r2SCAN run on CuGePSe [R3m] finished: intermediate-to-maximum principal plasma frequency ratio = 1, solar absorptivity of a planar surface = 66 %, daylight transmittance at a film thickness of 10 nm = 47 %, localised surface plasmon Q factor (−ε_1/ε_2) for 633 nm light = 0.00, R(633 nm) = 30 %, difference in reflectivity between polarization directions at a wavelength of 633 nm = 9 points
BEEF-vdW run on cubic perovskite potassium manganese fluoride [#221] finished: ΔE_f = -2.80 eV atom⁻¹
an estimate of Ce³⁺'s light (r2SCAN+U ΔSCF and a learned potential's force constants) run on LuCaNaF₆ [#44] finished: estimated ΔE_Stokes(Ce³⁺) = 0.13 eV, estimated FWHM of each of the two Ce³⁺ emission bands at 300 K = 150 meV
r2SCAN+rVV10 run on Zn₆Ca₁₁Sb₁₂ [#12] finished: average atomic basin volume of calcium from Bader analysis = 14.9 Å3, average atomic basin volume of zinc from Bader analysis = 18.3 Å3, average atomic basin volume of antimony from Bader analysis = 42.6 Å3
r2SCAN shifted to the HSE06 gap run on In3O4F [Cc] finished: calculated absorption onset relative to the band gap = 0.27 eV, threshold energy for direct absorption of 10 per micrometer = 4.21 eV, direct absorption coefficient at 589 nm = 0.00 per μm, ideal PCE at 0.5 μm absorber thickness (direct transitions only) = 4.5 %
r2SCAN with HSE06 band edges run on Mg₃CaSiN₄ [#88], N vacancy, site (0.1, 0.42, 0.45), multiplicity 16, Wyckoff letter f (remark: further charges may be stable) finished: unpaired electron count at charge +3 = 0.00, unpaired electron count at charge +2 = 1, unpaired electron count at charge +1 = 0.00, unpaired electron count at charge 0 = 1
r2SCAN+SOC run on BaCaSn2Te4 [P2/m] finished: ΔE_f = -1.05 eV atom⁻¹
diffusion Monte Carlo on cohesion (with LDA's fixed nodes, against r2SCAN) run on K₂NaH₂IO₆·4H₂O [#2] finished: cohesive energy correction ΔE_coh from diffusion quantum Monte Carlo = -0.02 eV atom⁻¹
r2SCAN+U+rVV10 run on CsAgV2Cl8 [P-3] finished: electron band mass = 13.00 m₀
MACE-MPA-0+D3(BJ) (machine-learned potential) run on In2SnSi3O11 [P1] finished: ΔE_f = -2.28 eV atom⁻¹
rev-vdW-DF2 run on Sn3O4 [P21/c], sheet, 1 layer finished: direction-averaged hole mass m_h (harmonic mean) = 1.020 m₀
r2SCAN run on tetragonal AgCs₂F₄ finished: position of the reflectivity dip = 610 nm, reflectance R(λ_dip) = 3 %
r2SCAN+U run on nickel stannate [#161] finished: m_e* in the ab plane = 0.30 m₀, m_e*[001] = 0.29 m₀
r2SCAN+U run on NiBa₃O₄ [#148] finished: frequency of the lowest-lying optical mode = 61 cm⁻¹
Stillinger-Weber (force field) run on Cd₅S₄Te [#82] finished: softest optical mode frequency at q = 0 (negative if unstable) = 102.2 cm⁻¹
r2SCAN run on rhodium diarsenide [#14], for T = 300 K finished: phonon thermal conductivity (κ_ph) = 29 W/m-K, lattice thermal conductivity κ_pure of isotopically pure material = 29 W/m-K, lattice thermal conductivity at a crystallite size of 100 nm = 15 W/m-K, phononic thermal diffusivity = 13 mm²/s, isochoric heat capacity per unit volume = 2.18 MJ/(m³ K), mode-heat-capacity-weighted average anharmonic linewidth as a percentage of frequency = 0.22
r2SCAN+rVV10 run on orthorhombic germanium monosulfide, (101) slab, top layer half a plane of Ge, then Ge and S finished: specific surface energy = 0.41 J/m²
r2SCAN+rVV10 run on BaSnS2 [P21/m] finished: average volume per atom = 28.8 Å³/atom; vs experiment: BaSnS2 (P21/c): volume = 28.57 Å³/atom (diffraction)
r2SCAN run on Zr₃CSb [#63] finished: elastic stiffness constant C44 = 78.0 GPa, elastic stiffness constant C55 = 102 GPa, elastic stiffness constant C66 = 110 GPa
r2SCAN+rVV10 run on GeₓSr₁₋ₓTe (x = 0.257) [#225], random solid solution finished: average volume per atom = 35.1 Å³/atom
r2SCAN+rVV10 with HSE06 band edges run on orthorhombic Ag₅SbS₄(010)/cubic lead selenide (111) junction finished: hole barrier from Ag₅SbS₄ into PbSe = -1.57 eV
r2SCAN+rVV10 run on PaCrTe₄ [#12] finished: average volume per atom = 32.2 Å³/atom
r2SCAN run on Pd₃Nb₂Se₈ [#55] finished: average longitudinal optical (LO) phonon energy = 18 meV
r2SCAN run on AlLa₁₂Si₅ [#71] finished: D(E_F) = 0.78 per eV per atom